First-principles data

Y-211 (BaY2CuO5) (space group Pnma)
functional: hybrid DFT (HSE06)
volume: 13.6 Å3/atom
measured: volume 13.65 Å³/atom (diffraction)

Sc4SbN3 (space group P63/mmc)
functional: DFT (r2SCAN)
volume: 14.0 Å3/atom